We ran r2SCAN+rVV10 on InCl [Cmcm] and found that its formation energy is -0.99 eV per atom. Experiment gives InCl (II) a formation enthalpy of -44.5 kcal/mol, or -0.965 eV/atom (298 K).
We ran r2SCAN+rVV10 on triclinic NiSe6I2 [P-1] and found that its density is 5.02 g/cm³, its energy above competing phases is 82 meV/atom and its cohesive energy is 2.71 eV/atom.
We ran GGA-PBEsol on hexagonal NaHg2O2I [P6222] and found that its rise of pressure for each kelvin at fixed volume and 300 K by PBEsol is 2.13 MPa/K.
When trigonal Cs2LiInF6 (cesium lithium indium fluoride) [P-3m1] is calculated with r²SCAN, the volume is 18.4 Å³ per atom.
When the (11-20) surface plane of trigonal ordered Ga0.5Al0.5BN2 [P3m1] (7.2 Å slab) is calculated with DFT-LDA, the surface energy is 1.15 J/m².
We ran r2SCAN, intrinsic part, bands filled at 300 K on rock-salt thorium monosulfide and found that its spin Hall conductivity in r2SCAN is -186 ħ/e S/cm and its spin Hall conductivity in r2SCAN with the spin along its own flow is 0 ħ/e S/cm.
We ran r²SCAN on orthorhombic ThTaN3 (thorium tantalum nitride) [Imma] and found that its formation energy is -1.69 eV per atom.
We ran GGA-PBE on Pu3B2 [Amm2] and found that its net magnetic moment is 0.00 μB per atom.
When monoclinic EuTeS3 [P21/m] is calculated with r2SCAN+U, with Eu²⁺ and U = 5 eV, the position of the lowest empty 4f level by r2SCAN+U is 9.9 eV and the position of the highest filled 4f level by r2SCAN+U is -0.4 eV.
We ran r²SCAN on α-aluminum ((001) in-plane biaxial strain of -0.75%) (remark: doubtful: the k-mesh, or the interpolation on it, may be too coarse) and found that its energy relative to the unstrained cell is 1.220 meV/atom and its mean in-plane stress, positive in tension is -1.658 GPa.
We ran rSCAN on orthorhombic K2AuP (potassium gold phosphide) [Cmcm] and found that its volume is 28.0 Å³ per atom. As measured, K2AuP (Cmcm) has a volume of 27.90 Å³/atom (diffraction).
When a sheet of WSSe [R3m] (2 layers) is calculated with SevenNet-l3i5+D3(BJ) (machine-learned potential), the cleavage energy is 0.61 J/m².
When cubic ordered Ba0.5Sr0.5ZrO3 [Fm-3m] ([110]–[001] shear strain: +3.38%) is calculated with GGA-PBEsol, the calculated smallest direct gap is 3.061 eV.
We ran PBEsol+D3(BJ) on cubic Sr3MgO4 (strontium magnesium oxide) [Pm-3m] and found that its volume is 15.2 Å³ per atom.
We ran r²SCAN on orthorhombic LuAsS [Pnma] and found that its volume is 19.7 Å³ per atom.
We ran PBE disordered spins, mean field on monoclinic Mn4FeSb5 (manganese iron antimonide) [C2/c] (transition: Curie) and found that its mean-field Curie temperature from disordered spins is 599 K.
We ran GGA-PBEsol on orthorhombic Nb-W compound NbW3 [Cmmm] ((001)-plane biaxial strain: +3%, cell clamped out of plane) and found that its calculated band gap is 0.00 eV.
We ran r2SCAN+U on tetragonal NaMnF3 (sodium manganese trifluoride) [I4/mcm] and found that its density is 3.37 g/cm³ and its energy above competing phases is 49 meV/atom. Measurements on NaMnF3 (Pnma) find a density of 3.48 g/cm³.
When rhombohedral LiCuTeI6 [R3] is calculated with r2SCAN+rVV10, the electron mass in the lightest direction is 1.59 mₑ, the electron mass in the heaviest direction is 2.92 mₑ, the density-of-states mass of the electrons is 7.23 mₑ, the electrons' distance to the next band at their edge is 0.22 eV, the electrons' least distance to the next band, among the states near their edge is 0.03 eV and the hole mass in the lightest direction is 1.38 mₑ.
When hexagonal Be3Ti2N4 (beryllium titanium nitride) [P-6m2] is calculated with r2SCAN+rVV10, the width of the clear window above the lowest plasmon is 0.03 eV, the width of the hyperbolic range of photon energy is 0.37 eV, the chroma C* is 20, the lightness L* is 58, the redness a* is 19 and the yellowness b* is 5.
We ran r²SCAN on tetragonal NaMnSb (sodium manganese antimonide) [P4/nmm] and found that its largest atomic moment is 4.30 μB, its magnetisation is 0.00 T and its lead of parallel spins over the best other order is -254.8 meV per magnetic atom. Experimentally, NaMnSb (P4/nmm) has an ordered moment of 4.08 μB (PbFCl type, for Mn, extrapolated to 0 K).
We ran linear response in PBEsol on hexagonal Nb3N4 (niobium nitride) [P-6m2] and found that its electron-phonon coupling λ is 0.65.
When orthorhombic WNiB2 (tungsten nickel boride) [Pnma] is calculated with r²SCAN, the shear modulus is 169.2 GPa and the Young's modulus is 433 GPa.
When trigonal HfZnP2 (hafnium zinc phosphide) [P3m1] is calculated with HSE, the volume is 19.7 Å³ per atom.
We ran r2SCAN+rVV10 on Gd3Mn7Bi10 [R-3m] and found that its formation energy is -0.34 eV per atom.
We ran DFT-LDA on an atomically thin sheet of hexagonal BN (boron nitride) [P-6m2] (4 monolayers) and found that its cleavage energy is 0.16 J/m².
When tetragonal BaAl2Si2 (barium aluminum silicide) [P4/nmm] is calculated with r²SCAN, the density is 3.73 g/cm³, the cohesive energy is 3.97 eV/atom and the states at Fermi level is 0.35 per eV per atom.
When rhombohedral YInS2 (yttrium indium sulfide) [R-3m] is calculated with r²SCAN, the volume is 25.8 Å³ per atom.
When an atomically thin sheet of orthorhombic Hg2GeO4 [Fddd] (1 ML) is calculated with PBE+D3(BJ), the cleavage energy is 0.85 J/m².
We ran GW (G0W0 from PBE) on alpha-selenium monobromide (at p = 4 GPa) and found that its calculated band gap is 1.26 eV.
When rock-salt ScSb [Fm-3m] (-1% biaxial strain in the (110) plane) is calculated with GGA-PBEsol, the lowest optical phonon at the zone centre (negative if imaginary) is 220.4 cm⁻¹, the electron-phonon coupling constant λ is 0.116 and the electrons' mean free path at 300 K is 25.79 nm.
We ran HSE on hexagonal KCl2F [P-6m2] and found that its calculated least direct gap is 4.33 eV, its density is 1.80 g/cm³ and its energy above competing phases is 22 meV/atom.